Simulation summary

At the MACE-MPA-0 (machine-learned potential) level, Ta₆GaPb in Pm-3, No. 200 shows a mean atomic volume of 18 Å³ per atom.
According to r2SCAN, RbBOF₂ in Cmc2₁, No. 36 has a mean atomic volume of 15 Å³ per atom.
At the r2SCAN level, Ni4CuAl3 in R-3m shows a mean atomic volume of 11 Å³ per atom.
Measurements on unstrained PbS (Fm-3m) find a volume of 26.06 Å³/atom (250 K, diffraction). According to LAK, galena (PbS) (under biaxial strain of +3% in the (001) plane) has a mean atomic volume of 30 Å³ per atom.